Simulation summary

HIrS2 (Pmn21) / rev-vdW-DF2 (remark: doubtful) / electron band mass 0.23 mₑ
Br$_8$In$_6$Sn (#148), (0001)-oriented surface / r2SCAN+rVV10 / VBM depth below vacuum 5.51 eV
AgF$_6$O$_2$SSb (#14), (010)-oriented surface, outermost layer O (out of SO), subsurface F, F, O, S (out of SO) and 2 F, from the bulk band edges / HSE06 / VBM depth below vacuum 9.20 eV
orthorhombic LaO$_3$Sc (#62), interstitial hydrogen atom ($\mathrm{H_{i}}$) / HSE06 / (+/-) level relative to the valence band maximum 4.06 eV / (+/-) level's depth below the conduction band minimum 1.78 eV
NiPW (#189), (11-21)-oriented surface / the study of adsorption in HSE06+D4 (starting from r2SCAN's structures) / ΔE_O* (HSE06+D4) -1.43 eV
Bi$_2$Pb$_2$Te$_5$ (#164), at 300 K / r2SCAN+rVV10 / median mean free path Λ of thermal energy carriers 17 nm / median v$_g$ of heat-carrying phonons 0.99 km s⁻¹ / median τ$_{ph}$ (heat carriers) 17 ps
Pt$_3$S$_2$ (#166) / r2SCAN+rVV10 / mass density 10.08 g/cm3 / E$_{compound}$ − E$_{competing}$ phases 569 meV/atom / cohesive energy 4.75 eV/atom / density of states at the Fermi level 0.47 per eV per atom
BiCsNa$_2$ (#59) / optB88-vdW (remark: doubtful: the gap is so narrow that the bands may be crossed or inverted) / computed E$_{gap}$ 0.04 eV
Ag$_5$MgSr (#119), +1.5% uniaxial strain along [001], other dimensions held / r2SCAN / lowest q = 0 optical phonon frequency ν$_{opt}$ (minus sign if imaginary) 63.13 cm^-1
MnSnGeO6 (P42nm), (110) surface, ending in 2 O over O, from the bulk band edges / HSE06 / VBM depth below vacuum 8.11 eV
tungstenite (S$_2$W) (#194), temperature: 300 / Boltzmann equation in r2SCAN+rVV10 / mean phonon thermal conductivity κ$_{ph}$ at 300 K calculated using r2SCAN with van der Waals corrections 130.1 W m⁻¹ K⁻¹ / minimum over directions of the lattice thermal conductivity κ$_l$ at 300 K from r2SCAN Boltzmann transport 1.91 W m⁻¹ K⁻¹ / ratio of κ$_L$ in the most conductive direction to that in the least conductive at 300 K (Boltzmann transport, r²SCAN) 101.68 / mean ratio of phonon line width to phonon frequency at 300 K (DFT-BTE, r2SCAN) 0.15 % / ratio of coherence conductivity κ$_c$ to total lattice thermal conductivity κ$_L$ at 300 K (BTE with the r2SCAN functional) 0.03 %; vs lab value: thermal conductivity 53 W/(m K) (bilayer)
CaGe$_2$La (#38) / r2SCAN / maximum ρλ over the transport axes 36.0 ×10⁻¹⁶ Ω m²
AgCuIrO$_4$ (#74) / r2SCAN+U / shortest Cu–O bond length 1.97 Å / shortest Ir–O bond length 1.97 Å / shortest Ag–O bond length 2.23 Å
AlBiO$_3$ (#26) / r2SCAN / α$_h$ 2.34 / binding energy of the hole polaron 140 meV / hole polaron effective mass 1.2 mₑ / ⟨ħω_LO⟩ 58 meV
HK$_3$Te (#221) / HSE06 / cell parameter a 5.361 Å / mass density 2.650 g/cm3 / mean nearest-neighbour (NN) spacing 2.902 Å; vs lab value: a = 5.359 Å (powder X-ray diffraction)
BiGa$_2$La$_5$ (#140) / r2SCAN / shortest La–Ga bond length 3.10 Å / shortest La–Bi bond length 3.41 Å